{"compound": "B2 KI", "experiment": "KI (rocksalt, Fm-3m): band gap = 6.3 eV (80 K, direct, Γ15(3/2)-Γ1 interband threshold, optical absorption)", "method": "GW (G0W0 from PBE)", "computed direct gap E_g,dir [eV]": 5.543}
{"compound": "B2NAs", "space_group": "P-4m2", "system": "at 3 GPa", "method": "DFT-r2SCAN", "cell volume per atom [A^3/atom]": 9}
{"compound": "Ru5Ir", "space_group": "R32", "method": "SevenNet-l3i5 (machine-learned potential)", "wavenumber of the lowest-lying optical phonon at the Brillouin zone centre (negative if imaginary) [1/cm]": 98.32}
{"compound": "PbSnSSe", "space_group": "C2", "method": "HSE03", "remark": "doubtful: the step to a band edge, which was taken from another method's bands, may not hold here", "computed E_gap [eV]": 0.0}
{"compound": "GaAl3N4", "space_group": "Pm", "system": "Pm order with 38% unlike pairs", "experiment": "Al0.75Ga0.25N (alloy, wurtzite, P63mc): band gap = 5.25 eV (film, 300 K, deep-UV photoluminescence)", "method": "HSE06@PBE", "computed E_gap [eV]": 4.9}
{"compound": "BaAl3Ge", "space_group": "I4mm", "method": "DFT-r2SCAN", "D_calc [g/cc]": 4.19, "signed distance to the hull of all other phases (positive above) [meV atom⁻¹]": 63, "cohesive energy per atom [eV atom⁻¹]": 3.66, "density of states at the Fermi level [per eV per atom]": 0.48}
{"compound": "Ti5AlC3H", "space_group": "P3m1", "method": "r2SCAN+rVV10", "cell volume per atom [A^3/atom]": 12}
{"compound": "TlY(TeO3)2", "space_group": "P21/c", "method": "DFT-r2SCAN", "D_calc [g/cc]": 6.01, "signed distance to the hull of all other phases (positive above) [meV atom⁻¹]": 18, "cohesive energy per atom [eV atom⁻¹]": 4.58}
{"compound": "zincblende AlAs", "system": "under uniaxial strain of +0.8% in the [001] direction", "experiment": "unstrained AlAs (F-43m): volume = 22.67 Å³/atom (diffraction)", "method": "PBE+D3", "cell volume per atom [A^3/atom]": 23}
{"compound": "TlC4O2F2", "space_group": "P-1", "method": "r2SCAN+rVV10", "modulus of rigidity (G) [GPa]": 11, "elastic modulus [GPa]": 29}
{"compound": "HgZn2S3", "space_group": "P3m1", "method": "DFT-PBEsol", "wavenumber of the lowest-lying optical phonon at the Brillouin zone centre (negative if imaginary) [1/cm]": 31.49}
{"compound": "RbLiTa2O6", "space_group": "Fm-3m", "method": "DFT-PBEsol", "remark": "doubtful", "harmonic mean of the directional hole effective masses [m_e]": 1.533}
{"compound": "SBrCl3", "space_group": "I-43m", "method": "r2SCAN+D4", "formation enthalpy [eV atom⁻¹]": -0.2}
{"compound": "RbFe(SeO3)2", "space_group": "P63mc", "method": "r2SCAN+U", "D_calc [g/cc]": 3.77}
{"compound": "Mo5B2As", "space_group": "I4/mcm", "method": "r2SCAN+rVV10", "D_calc [g/cc]": 9.39, "signed distance to the hull of all other phases (positive above) [meV atom⁻¹]": 47, "cohesive energy per atom [eV atom⁻¹]": 6.02, "density of states at the Fermi level [per eV per atom]": 0.64}
{"compound": "Cs2MgHgF6", "space_group": "P-3m1", "method": "r2SCAN+rVV10", "D_calc [g/cc]": 5.19, "signed distance to the hull of all other phases (positive above) [meV atom⁻¹]": 73, "cohesive energy per atom [eV atom⁻¹]": 3.77}